formula  symmetry  system  theory  remark  result  experimental value
3R-CuInO2  -  interstitial O (O_i), growth conditions giving the lowest defect formation energy  r²SCAN with HSE06 band edges  -  formation energy ΔE_f with the Fermi level at the center of the bandgap 0.91 eV  -
manganese iridium oxide (MnIrO4)  I41md, tetragonal  -  r²SCAN  -  max. atomic moment 2.43 Bohr magnetons; J_s 0.00 T; energy gain of the FM state over the most stable alternative spin configuration -30 meV per magnetic atom  -
potassium iron selenide (K2FeSe2)  Ibam, orthorhombic  -  r²SCAN+rVV10  -  separation of the two highest valence bands in the VBM spin channel 0.00 eV  -
Ba2BN2F  Pnma, orthorhombic  missing B atom (VB)  r²SCAN with HSE06 band edges  -  (+3/+2) charge transition level above the VBM 0.13 eV; (+3/+2) charge transition level below the CBM 3.56 eV; (+2/+1) charge transition level above the VBM 1.04 eV; (+2/+1) charge transition level below the CBM 2.65 eV; (+1/0) charge transition level above the VBM 2.37 eV; (+1/0) charge transition level below the CBM 1.32 eV  -
wurtzite CdSe(10-10) surface  -  film 3.7 angstroms in thickness  GGA-PBEsol  -  surface ionisation energy 5.61 eV  CdSe (wurtzite, P63mc): surface ionisation energy 6.5 eV
Pt2Mo-type VNi2  Immm  -  r²SCAN  -  volume 11.1 A^3/atom  volume 11.57 Å³/atom (diffraction)
SiO2 (101) (I-42d)/YPO4 (110) heterointerface  -  -  r²SCAN+rVV10 with HSE06 band edges  -  valence-band offset (SiO2 minus YPO4) -0.47 eV; conduction-band offset (SiO2 minus YPO4) -0.52 eV  -
rubidium barium vanadium fluoride (RbBa2VF8)  P2/m, monoclinic  -  HSE  -  highest V on-site moment magnitude within atom-centered spheres 1.55 Bohr magnetons  -
monoclinic HfO2  -  Si substituting for Hf next to Al substituting for Hf (SiHf–AlHf)  r²SCAN  -  binding energy E_b for (Al_Hf–Si_Hf)^0 from Al_Hf^0 + Si_Hf^0 (> 0 is attractive) 0.99 eV; binding energy E_b for (Al_Hf–Si_Hf)^-1 from Al_Hf^-1 + Si_Hf^0 (> 0 is attractive) 0.80 eV  -
Ba2Mg2Al intermetallic  C2/m, monoclinic  -  GGA-PBEsol  -  N(E) within ~0.4 eV of E_F 0.797 states/eV per atom; highest phonon frequency at q = 0 for the cell used in the calculation 262.5 1/cm  -
ZnBe2Te3  Imm2  temperature: 300  r²SCAN+rVV10  -  lattice thermal conductivity along the most conductive direction at 300 K (BTE, r2SCAN) 25.03 W/mK; direction-averaged phonon thermal conductivity of the isotopically pure crystal at 300 K from the Boltzmann transport equation with r2SCAN 23.73 W/mK; relative weight of four-phonon processes in the scattering of heat-conducting phonons at 300 K (r2SCAN Boltzmann transport) 8.4 %; cutoff MFP giving half of the total lattice thermal conductivity at 300 K by the BTE with the r2SCAN meta-GGA 159.9 nm; BTE-calculated LTC along the a axis at 300 K using r2SCAN 18.97 W/mK; b-axis κ_l at T = 300 K obtained by solving the BTE with the r²SCAN functional 25.03 W/mK  -
UIr2Ge2  I4/mmm  +1% biaxial strain in the (001) plane  PBEsol+SOC  not the ground state; doubtful  magnetic moment per atom 0.31 μ_B/atom  -
VCo4Ga5 intermetallic  P4/mmm, tetragonal  -  r²SCAN  -  E_form -0.19 eV per atom  -
lithium indium selenide (LiInSe2)  Pna21, orthorhombic  -  r²SCAN+rVV10  -  volumetric mass density 4.48 g/cm^3; decomposition energy (negative if stable) -54 meV per atom; crystal binding energy relative to isolated atoms 3.44 eV per atom  density 4.47 g/cm³ (orthorhombic)
cobalt silicide (Co7Si18)  C2/m, monoclinic  -  r²SCAN  -  K_0 170 GPa  -
InGaAs2 (112) [zincblende (110)]/HoAuSn (110) heterointerface  -  -  r²SCAN+rVV10 with HSE06 band edges  4f levels left out  valence-band offset (InGaAs2 minus HoAuSn) -0.65 eV; conduction-band offset (InGaAs2 minus HoAuSn) -0.13 eV  -